{"formula": "Mg2SnSiO6", "sg": "#146", "case": "+2.4% uniaxial strain along [0001]", "xc": "DFT-PBE", "static ε_r": 12}
{"formula": "Sr2Ir3Pt", "sg": "R-3m", "xc": "DFT-r2SCAN", "ρ [g/cm^3]": 13.65, "atomisation energy per atom [eV per atom]": 5.58, "Fermi-level density of states [per eV per atom]": 0.505}
{"formula": "rubidium metaphosphate (RbPO3)", "sg": "#20", "xc": "DFT-r2SCAN", "net magnetic moment μ [Bohr magnetons per atom]": 0.0}
{"formula": "γ-iron oxyhydroxide", "sg": "#36", "xc": "DFT-PBE", "largest site-resolved magnetic moment [μB]": 3.48, "J_s [T]": 0.00, "E(lowest non-FM order) − E(FM) [meV per magnetic atom]": -299, "experiment": "FeO(OH) (Pnma): ordered moment 3.64 μB (for Fe, at 65 K, by neutron diffraction, on a powder); FeO(OH) (α, goethite, Pnma): saturation magnetisation 0.0025 T (298 K, approximate, weak ferromagnetism of antiferromagnet)"}
{"formula": "U4P5S3", "sg": "#107", "xc": "DFT-r2SCAN", "average volume per atom [Å³/atom]": 20}
{"formula": "potassium magnesium chromium fluoride K4MgCr2F11", "sg": "#131", "xc": "r2SCAN+U", "largest site-resolved magnetic moment [μB]": 3.05, "J_s [T]": 0.00, "E(lowest non-FM order) − E(FM) [meV per magnetic atom]": -4.9}
{"formula": "lanthanum palladium germanide LaPdGe", "sg": "#62", "xc": "PBEsol, quasi-harmonic to first order", "mean linear thermal expansivity at 300 K calculated with the PBEsol functional [ppm/°C]": 15.3, "DFT-PBEsol average linear TEC in the range 300–1000 K [ppm/°C]": 15.6, "average Grüneisen parameter at 300 K (PBEsol)": 2.06, "(∂P/∂T)_V at 300 K from PBEsol [MPa/K]": 4.01}
{"formula": "rubidium dichloroiodide (RbICl2)", "sg": "#205", "xc": "r2SCAN+rVV10", "hole effective mass in the heaviest direction [mₑ]": 3.98, "energy separation to the next band at the valence band maximum [eV]": 0.10, "minimum energy separation to the next conduction band for states near the CBM [eV]": 0.00, "smallest energy separation to the next band among states near the valence band maximum [eV]": 0.00, "energy of the lowest opposite-spin conduction state above the conduction band minimum [eV]": 0.00, "splitting between the spin-up and spin-down valence band maxima [eV]": 0.00}
{"formula": "In2Sc3N5", "sg": "R-3m", "xc": "AM05", "theoretical lowest direct bandgap [eV]": 1.158}
{"formula": "Zr2Mo2CN", "sg": "#119", "xc": "DFT-PBEsol", "remark": "without LO-TO splitting", "highest Γ-point phonon frequency [cm^-1]": 675}
{"formula": "lithium strontium aluminum hydride LiSrAlH6", "sg": "#216", "xc": "DFT-r2SCAN", "optical permittivity ε_opt": 3.59, "frequency of the lowest-lying optic mode at the zone centre [cm^-1]": 209, "top of the phonon spectrum at Γ with the LO–TO correction applied [cm^-1]": 1667, "average frequency ω_avg of the polar lattice vibrations [cm^-1]": 359}
{"formula": "WSiGe", "sg": "Pmmn", "case": "(010) surface, 12.0 Å film", "xc": "DFT-r2SCAN", "remark": "doubtful: it includes the strain energy of another functional's geometry", "surface formation energy [J m⁻²]": 2.1}